DFT results

compound	symmetry	case	expt.	functional	remark	result
Rb2MgCdSb2	#187	-	-	r²SCAN+rVV10	-	mass per unit volume 4.17 g/cm^3; energy relative to the most stable decomposition products 70 meV per atom; cohesive energy (E_coh) 2.28 eV atom⁻¹
potassium tetrafluoropalladate(II)	#12	-	-	rev-vdW-DF2	-	mass per unit volume 3.56 g/cm^3; energy relative to the most stable decomposition products -22 meV per atom
hcp Mg	P63/mmc	-	-	DFT-PBE	-	lowest optical phonon frequency at Γ (imaginary shown as negative) 162.7 cm⁻¹
strontium thiocyanate	#12	-	-	DFT-r2SCAN	-	total magnetic moment per atom 0.00 μB/atom
SnSi5	#119	-	-	PET-OMAD-S (machine-learned potential)	-	formation energy 0.08 eV atom⁻¹
tetragonal tungsten silicide	-	-	formation enthalpy -22.4 kcal/mol (298 K)	DFT-PBEsol	-	formation energy -0.45 eV atom⁻¹
YNbP	#62	-	-	DFT-r2SCAN	-	formation energy -1.11 eV atom⁻¹
Cs2Hg3Po4	#21	-	-	r²SCAN+rVV10	-	shear modulus μ 7.1 GPa; E 19.1 GPa
hcp zinc metal	#194	-	-	DFT (LDA)	-	density of states N(E) averaged over approximately EF ± 0.2 eV 0.187 states/eV per atom; mean Fermi speed 14.90 10⁵ m/s
molybdenum sulfoselenide	#164	-	-	r²SCAN+D4	-	mean atomic volume 19.4 A^3/atom
Na2Au	#62	-	Na2Au (I4/mcm): volume 25.31 Å³/atom (diffraction)	DFT-r2SCAN	-	mean atomic volume 23.8 A^3/atom
ScGa2	#74	-	-	DFT-r2SCAN	-	mass per unit volume 5.77 g/cm^3; energy relative to the most stable decomposition products -17 meV per atom; cohesive energy (E_coh) 3.86 eV atom⁻¹; N(EF) 0.51 per eV per atom
thulium dihydride	#225	-	-	DFT-r2SCAN	4f moments left out	total magnetic moment per atom 0.00 μB/atom
Lu2MgTiO6	P21/c	-	-	DD-r²SCANH with spin-orbit coupling	-	calculated energy band gap 5.85 eV
Na2TlAlS4	I-4	-	-	a calculation of effective masses (r²SCAN on HSE06's structure, without spin-orbit coupling)	-	lowest hole effective mass in any crystal direction 2.03 m0; hole effective mass in the heaviest direction 2.05 m0; VB1–VB2 splitting at the VBM 0.34 eV; min[E_CB2(k) − E_CB1(k)] for k near the CBM (r2SCAN) 2.10 eV; minimum splitting between the top two valence bands near the VBM 0.16 eV; splitting between the spin-up and spin-down conduction band minima 0.00 eV
LiTc3Pd2	#187	-	-	anisotropic Eliashberg theory in PBEsol	-	superconducting transition temperature from anisotropic Eliashberg theory 10.6 K
half-Heusler ZrNiGe	F-43m	-	-	DFT-PBEsol	doubtful	orientationally averaged electronic relative permittivity εr,∞ 20.54; mean long-wavelength refractive index 4.532
MgZnO2	#115	-2% biaxial strain parallel to (100)	-	SCAN	-	mean atomic volume 11.5 A^3/atom
CsCl-type rubidium chloride	-	-	RbCl (Fm-3m): shear modulus 7.8 GPa, Young's modulus 19 GPa (polycrystal, 298 K)	DFT-r2SCAN	-	shear modulus μ 12 GPa; E 30 GPa
GaBP2	#156	+1% biaxial strain parallel to (0001)	-	DFT-PBEsol	-	out-of-plane strain normal to (0001) -0.265 %
NaGaH2	#62	-	-	DFT-r2SCAN	-	calculated energy band gap 1.61 eV
Si6Sn5Ge	P31m	-	-	PET-OMat-S (machine-learned potential)	-	G_VRH 36.93 GPa; aggregate Young's modulus Y (VRH) 90.59 GPa; ω_max(Γ) of the simulation cell 422.4 cm⁻¹; E_mix (ref. SiGe and SiSn, both P-6m2) 9.307 meV per atom; Poisson's ratio from the Hill-averaged bulk and shear moduli 0.226; HV (empirical estimate) 5.577 GPa
Hg4AsSeI	R3m	-	-	DFT-HSE06	-	calculated direct band gap 1.80 eV
ZrSnS2Se2	-	2D sheet, uniaxial strain of +1% parallel to the shortest primitive vector	-	optB88-vdW	doubtful: the gap is so narrow that the bands may be crossed or inverted	calculated direct band gap 0.399 eV